First-principles data

r2SCAN meta-GGA gives MgV4GaC2 (P-6m2) a bulk modulus B0 of 149 GPa.
r2SCAN+U gives rhombohedral Li2Mn3F8 (R-3m, no. 166) a bulk modulus B0 of 54 GPa.
r2SCAN meta-GGA predicts that cubic Ti3Se (Pm-3n, no. 223) has a bulk modulus B0 of 109 GPa.
r2SCAN+rVV10 predicts that tetragonal PbS (I4/mmm, no. 139) has a bulk modulus B0 of 60 GPa. Measurements on PbS (Fm-3m) find a bulk modulus of 58.6 GPa (295 K, Voigt-Reuss-Hill average of measured elastic constants).
r2SCAN meta-GGA gives tetragonal LaMg8Ag4 (I4/mmm, no. 139) a bulk modulus B0 of 56 GPa.
r2SCAN meta-GGA predicts that La2RhIr3Si4 (P-4m2) has a bulk modulus B0 of 149 GPa.
r2SCAN meta-GGA predicts that tetragonal YAlO (P4/nmm, no. 129) has a bulk modulus B0 of 80 GPa.
r2SCAN meta-GGA gives MgCrO4 (C2/m) a bulk modulus B0 of 95 GPa.
MACE-MPA-0 (machine-learned potential) gives orthorhombic Ru2Co3PtAl2 (Pmmm, no. 47) a bulk modulus B0 of 191 GPa.
r2SCAN meta-GGA gives orthorhombic Pd3Ag3Au2 (Immm, no. 71) a bulk modulus B0 of 143 GPa.
r2SCAN+rVV10 predicts that Ba2Sc2O5 (Pbam) has a bulk modulus B0 of 111 GPa.
r2SCAN meta-GGA predicts that hexagonal NbMn4Rh3 (P-6m2, no. 187) has a bulk modulus B0 of 158 GPa.
r2SCAN meta-GGA gives rhombohedral Ca2Pd3Ge (R-3m, no. 166) a bulk modulus B0 of 100 GPa.
r2SCAN meta-GGA predicts that cubic MgZrCoIr (F-43m, no. 216) has a bulk modulus B0 of 146 GPa.
r2SCAN meta-GGA predicts that tetragonal Y2ScAlC (P4/mmm, no. 123) has a bulk modulus B0 of 90 GPa.
r2SCAN meta-GGA gives antiperovskite Mg3AsN (Pm-3m, no. 221) a bulk modulus B0 of 95 GPa.
r2SCAN meta-GGA predicts that hexagonal SrPd3Ga2 (P6/mmm, no. 191) has a bulk modulus B0 of 111 GPa.
PET-MAD-S 1.6 (machine-learned potential) predicts that orthorhombic BaAgInSn2 (Imm2, no. 44) has a bulk modulus B0 of 46 GPa.
Stillinger-Weber (force field) predicts that monoclinic Hg8S6TeSe (Cm, no. 8) has a bulk modulus B0 of 62 GPa.
r2SCAN meta-GGA gives LaSbO4 (P21/c) a bulk modulus B0 of 149 GPa.
r2SCAN meta-GGA gives LaYAu2Si2 (P-3m1) a bulk modulus B0 of 101 GPa.
DFT (PBEsol) predicts that cubic TiMoCo6 (Fm-3m, no. 225) has a bulk modulus B0 of 268 GPa.
MACE-MPA-0 (machine-learned potential) gives orthorhombic MnFe3PdNi3 (Imm2, no. 44) a bulk modulus B0 of 154 GPa.
r2SCAN+rVV10 predicts that monoclinic C10H8B2N4F4 (C2/m, no. 12) has a bulk modulus B0 of 16 GPa.
r2SCAN meta-GGA gives tetragonal V2WSi2 (P4/mbm, no. 127) a bulk modulus B0 of 224 GPa.
DFT (PBEsol) predicts that tetragonal Cs4KCuO2Se (P4/mmm, no. 123) has a bulk modulus B0 of 22 GPa.
r2SCAN meta-GGA predicts that Ag2MgGeO4 (I-4) has a bulk modulus B0 of 103 GPa.
DFT (PBEsol) gives tetragonal Sr2Mg2SiGe (P4mm, no. 99) a bulk modulus B0 of 44 GPa.
r2SCAN+rVV10 predicts that inverse perovskite La3InN has a bulk modulus B0 of 71 GPa.
r2SCAN meta-GGA predicts that cubic Fe13Zn3 (Pm-3m, no. 221) has a bulk modulus B0 of 164 GPa.
SevenNet-0 (machine-learned potential) predicts that orthorhombic Ga2Al3P4As (Imm2, no. 44) has a bulk modulus B0 of 77 GPa.
r2SCAN+rVV10 gives orthorhombic BaYAuTe3 (Cmcm, no. 63) a bulk modulus B0 of 43 GPa.